DFT results

r²SCAN gives LaAuGe2 (space group P2_1/m) a volume per atom of 22.2 Å3/atom.
LDA gives Mo4SeTe7 (space group P3m1) a volume per atom of 23.1 Å3/atom.
vdW-DF3-opt1 gives Hf2WS5Te (space group P3m1) a volume per atom of 21.3 Å3/atom.
HSE06 gives InAlS3 (space group P6_1) a volume per atom of 25.1 Å3/atom.
PET-OMat-S (machine-learned potential) predicts that Ga2AlAs3 (space group P3m1) has a volume per atom of 23.7 Å3/atom.
r²SCAN predicts that a random mixed crystal of Pt3Ge0.25Al0.75 (space group I4/mcm) has a volume per atom of 14.9 Å3/atom.
r²SCAN gives RbBa2Os3O12 (space group R-3m) a volume per atom of 14.4 Å3/atom.
PET-OMat-S (machine-learned potential) predicts that Na4UO5 (space group I4/m) has a volume per atom of 13.7 Å3/atom.
HSE06 predicts that Ti6NbAl5 (space group Cmmm) has a volume per atom of 16.2 Å3/atom.
SevenNet-0 (machine-learned potential) gives cubic Fe3O4 (-1.5% uniaxial strain along [001]) a volume per atom of 11.2 Å3/atom. Experiment gives unstrained Fe3O4 (Fd-3m) a volume of 10.56 Å³/atom (diffraction).
PBEsol+U predicts that TiO2 (space group Fd-3m) has a volume per atom of 24.6 Å3/atom. When TiO2 (P42/mnm) is measured, the volume is 10.38 Å³/atom (diffraction).
r2SCAN+rVV10 gives Ba3MnNpS6 (space group R-3c) a volume per atom of 25.8 Å3/atom.
r²SCAN predicts that Y3IrSe2 (space group Fddd) has a volume per atom of 24.5 Å3/atom.
r²SCAN gives Ca2Hg7 (space group P-3m1) a volume per atom of 24.4 Å3/atom.
PET-OMat-S (machine-learned potential) gives Na2RuClBr5 (space group I4mm) a volume per atom of 34.8 Å3/atom.
vdW-DF2 gives A15 Nb3Ge a volume per atom of 18.4 Å3/atom. As measured, Nb3Ge (Pm-3n) has a volume of 17.25 Å³/atom (diffraction).
TPSS gives Na2Mg2PSb (space group P4mm) a volume per atom of 24.7 Å3/atom.
GGA-PBEsol predicts that SrSn2Te3 (space group C2/m) has a volume per atom of 33.1 Å3/atom.
r2SCAN+rVV10 predicts that Na5Ce3Se8 (space group R-3m) has a volume per atom of 26.2 Å3/atom.
HSE06 gives Ni3Pt4Cu (space group P4/mmm) (remark: doubtful) a volume per atom of 13.6 Å3/atom.
PET-OMat-S (machine-learned potential) gives Na3GaTe4 (space group I-42m) (remark: doubtful: it relaxed to a cell whose proportions differ from the given one's by over 8%) a volume per atom of 40.0 Å3/atom.
r2SCAN+rVV10 predicts that ZrZnBi2 (space group I4/mmm) has a volume per atom of 25.3 Å3/atom.
revTPSS gives CuAgB2C8N8 (space group F-43m) a volume per atom of 17.6 Å3/atom.
HSE06 gives La2Rh4CuBi3 (space group P-4m2) a volume per atom of 21.7 Å3/atom.